DFT results

crystal, space group, system, method, cell volume per atom [Å^3/atom], experiment
Ta2Rh2Cu2Ni3Pt3, R3m, 1 + 1 superlattice, HSE06 hybrid DFT, 13.9, -
Ag2HgGeSeS3, Pmn2_1, -, r2SCAN+rVV10, 23.4, -
SrAl2SnSi, I4mm, -, DFT-LDA, 22.2, -
MgAu3Al5, P4/nmm, -, r2SCAN meta-GGA, 18.4, -
hexagonal gallium(II) telluride, -, -, DFT-LDA, 29.2, GaTe (C2/m): volume 29.94 Å³/atom (diffraction)
C14H24F4N4Ti, P-1, -, r2SCAN+rVV10, 8.3, "volume 8.88 Å³/atom (203 K, diffraction)"
ordered NbMo0.5W0.5S3Se, P1, -3% biaxial strain in the (001) plane, r2SCAN+D3(BJ), 18.2, -
Tl3HoAs2O6, P-3m1, -, r2SCAN meta-GGA, 18.3, -
In3C2F, Pm, -, r2SCAN meta-GGA, 19.4, -
Sr6TiIr2O12, C2/m, -, r2SCAN meta-GGA, 13.7, -
W2CoPt9, P4/mmm, -, HISS, 14.9, -
SnSSe, P2, -, HSE06+D3(BJ), 27.0, -
KCu2PSe4, I222, -, HSE06 hybrid DFT, 26.4, -
La2NiSiI2, P3m1, -, r2SCAN+rVV10, 30.2, -
Ni7Pt5, P1, -, r2SCAN meta-GGA, 12.9, -
C15 LaRu2, Fd-3m, -, "PET-OMATPES (a learned potential that was trained on r2SCAN), at its own relaxed structure and not DFT's", 18.9, volume 19.49 Å³/atom (diffraction)
Cr2Mn3Ga, P4/mmm, -, r2SCAN meta-GGA, 14.4, -
NaCeO(AsO4), C2/c, -, r2SCAN meta-GGA, 15.3, -
MgCdZnTe3, Cm, -, r2SCAN+D3(BJ), 31.8, -
K6MgAu8, Immm, -, r2SCAN+rVV10, 26.8, -
Cu3Mg2AsO6, C2/m, -, r2SCAN meta-GGA, 10.9, -
Cu7RuV8O32, C2/m, -, r2SCAN meta-GGA, 10.6, -
SiC, P-4m2, +1% biaxial strain in the (001) plane, DFT-LDA, 10.6, unstrained SiC (R3m): volume 10.33 Å³/atom (diffraction)
FrGdZnS3, Cmcm, -, r2SCAN+rVV10, 27.8, -